First-principles data

With r²SCAN+rVV10, we obtain for a bilayer of SnSb2Te4 (remark: this method failed a lab check: work of separation) a work of adhesion (Wad) of 0.328 J/m2. Calculations on a Cd-on-Zn substitution (Cd(Zn)) in chalcopyrite zinc germanium diphosphide (1 in every 10 substituted) with HSEsol yield a computed widest DOS gap near the Fermi level EF of 1.825 eV and a computed gap between the highest occupied and lowest unoccupied levels of 1.825 eV. Measurements on undoped ZnGeP2 (I-42d) find a band gap of 2.0 eV (single crystal, absorption edge and electroreflectance). With r²SCAN+SOC, we obtain for KCd2P3O10 (space group No. 11) a spin-orbit-induced spin splitting in the valence band of 0.00 meV, a linear-in-k valence-band spin-splitting parameter of 0.00 eV Å, a conduction-band spin splitting of 0.00 meV and a conduction-band spin-splitting coefficient α of 0.00 eV Å. With r2SCAN, we obtain for the Ti-Fe-Cu compound Ti2FeCu (space group No. 123) a bulk modulus K of 138 GPa. With r²SCAN+rVV10, we obtain for Ba5Cd2Sb5F (space group No. 63) a D(EF) of 0.045 per eV per atom. With r2SCAN, we obtain for vanadium iron antimonide (V7Fe9Sb8) (space group No. 216) a computed E_gap of 0.0 eV. With r²SCAN+U, we obtain for CsRbFeF6 (space group I-4m2) an absolute value of the nuclear quadrupole coupling constant of rubidium of 0.775 MHz, a highest Rb NQR frequency of 0.388 MHz, a Fe-site Vzz of 8.77 ×10²¹ V/m² and an iron electric field gradient (EFG) asymmetry parameter of 0.00. With MACE-MPA-0 (machine-learned potential), we obtain for the La-Lu-Sc-Cd compound LaLuScCd3 (space group No. 139) (with the lattice vectors of LaLuScAg3) a lowest optical phonon frequency at Γ (imaginary shown as negative) of 15.68 cm-1. With r²SCAN+rVV10, we obtain for the (001) facet of magnesium cadmium selenide (Mg2Cd3Se5) (space group No. 119) (terminated by half a layer of Cd, with Se and Cd beneath, from the bulk band edges) a surface EA of 4.1 eV. With r²SCAN+SOC, we obtain for the Fe-Rh compound Fe4Rh (space group No. 87) a μ₀M_spin of 2.28 T. When Fe0.8Rh0.2 (alloy) is measured, the saturation moment per atom is 2.42 μB. With r2SCAN, we obtain for the Cr-Ir compound CrIr3 (space group No. 221) (+3% [111] uniaxial strain) a lowest optical phonon frequency at Γ (imaginary shown as negative) of 112.4 cm-1. With LAK, we obtain for BaMg2As2O8 (space group No. 148) (remark: doubtful: it includes the strain energy of another functional's geometry) an E_f of -2.4 eV atom⁻¹. Calculations on Ba5Sb2OS (space group P4/mmm) with r²SCAN+rVV10 yield a formation energy relative to the convex hull of 69 meV/atom, an atomisation energy per atom of 4.40 eV atom⁻¹, a density of 5.00 g/cm³ and a ΔHf (incl. SOC) of -1.887 eV atom⁻¹. Calculations on V3MoGa2C2 (space group P3m1) with r2SCAN yield an average interband dielectric loss factor ε″ over the 800–2500 nm band of 29. With PBEsol, we obtain for MnCoP4 (space group P2/m) a lowest optical phonon frequency at Γ (imaginary shown as negative) of 183.1 cm-1. With r2SCAN, we obtain for molybdenum cobalt carbide (Mo3Co3C) (space group No. 227) a vibrational free energy F_vib at T = 50 K of 45 meV/atom, a vibrational free energy F_vib at T = 100 K of 42 meV/atom, a vibrational free energy F_vib at T = 200 K of 28 meV/atom, a vibrational free energy F_vib at T = 600 K of -111 meV/atom and a vibrational free energy F_vib at T = 1000 K of -320 meV/atom. Calculations on iron orthovanadate (space group No. 63) (T = 300 K) with r²SCAN+U yield a phonon frequency at which cumulative κ_lat reaches 50% of the total of 80 cm-1 and a phonon frequency at which cumulative κ_lat reaches 90% of the total of 234 cm-1. With HSE06, we obtain for sodium strontium cadmium fluoride (NaSrCd2F8) (space group No. 47) a maximum absolute local magnetic moment on F (atomic-sphere integration) of 0.30 μ_B. Calculations on the Ba-Pt-Au compound Ba5Pt2Au2 (space group No. 64) with r2SCAN yield a computed E_gap of 0.0 eV. Calculations on yttrium vanadium boride (YVB4) (space group No. 191) with MS1 yield an E_f of -0.6 eV atom⁻¹. With r²SCAN+rVV10, we obtain for (N2O)(SO2F2)2 (space group No. 1) a density of 2.24 g/cm³, an energy relative to competing phases of 50 meV/atom and an atomisation energy per atom of 3.85 eV atom⁻¹. With r2SCAN, we obtain for In2MoO6 (space group P42/mnm) (at 300 K) a cubic force at classical thermal amplitudes (% of harmonic) of 16, a 100 × τ_4ph⁻¹/τ_total⁻¹ for heat-carrying modes of 7 and a wave-like tunneling share of κL in percent of 8. Calculations on the Pd-Pt-Al compound Pd2Pt8Al (space group No. 71) with r2SCAN yield a Pd–Pt nearest-neighbor distance of 2.65 angstrom, a Pt–Al nearest-neighbor distance of 2.70 angstrom and a distance between nearest platinum atoms of 2.71 angstrom. Calculations on Bi2IrS4Br (space group C2/m) with r²SCAN+rVV10 yield an in-plane conduction-band effective mass of 0.45 m_e, a conduction-band density-of-states effective mass of 0.47 m_e, an effective conduction band density of states (300 K) of 8.1e+18 cm⁻³, an energy difference between the first and second conduction bands of 0.51 eV, a hole effective mass mh* of 0.51 m_e and an in-plane hole effective mass of 0.39 m_e. With r2SCAN, we obtain for LiSn(CO3)(PO4) (space group P21/m) an occupation n_3p per P atom of 1.0, a centre of gravity of the occupied P 3p states with respect to the top of the valence band of -5.51 eV, an occupation n_2p per O atom of 4.9 and a centre of gravity of the occupied O 2p states with respect to the top of the valence band of -2.99 eV. Calculations on Cs5U2S4AtCl8 (space group No. 71) with r²SCAN+rVV10 yield a magnetization M of 0.0 μB/atom. With PET-OMat-S (machine-learned potential), we obtain for copper scandium selenide (CuScSe2) (space group No. 122) an E_f of -1.0 eV atom⁻¹. Calculations on copper chromium oxide (Cu5Cr2O10) (space group No. 2) with HSE06 yield a computed minimum vertical gap between the valence and conduction bands of 1.66 eV. With r²SCAN+rVV10, we obtain for a neutral As vacancy (V(As)) in strontium triarsenide (space group No. 12) (under As-rich conditions, 8j site with fractional coordinates 0.14, 0.23, 0.81) a defect formation enthalpy ΔHf of 1.2 eV. With B3LYP, we obtain for Cd3Se2Te (space group No. 44) a lowest optical phonon frequency at Γ (imaginary shown as negative) of 42.46 cm-1. With r²SCAN+U, we obtain for thallium iron plutonium oxide (TlFePuO6) (space group No. 15) an absolute value of the spin moment μS at the Fe site (SOC included) of 3.92 μ_B and an absolute value of the spin moment μS at the Pu site (SOC included) of 1.88 μ_B. Calculations on RbSeS2 (space group No. 1) with HSE06 yield a computed minimum vertical gap between the valence and conduction bands of 2.02 eV and a computed band gap including spin-orbit coupling of 1.98 eV.